First-principles data

| Formula | Space group | Method | Result | measured |
|---|---|---|---|---|
| LaTlO2 | R-3m | r²SCAN+rVV10 | density ρ 8.20 g/cm^3; formation energy ΔE_cp relative to the most competing phases 114 meV atom⁻¹; atomization energy per atom 5.53 eV per atom | - |
| wolframite-type WMgO4 | - | MACE-MPA-0 (machine-learned potential) | atomic volume 12 A^3/atom | volume = 10.98 Å³/atom (diffraction) |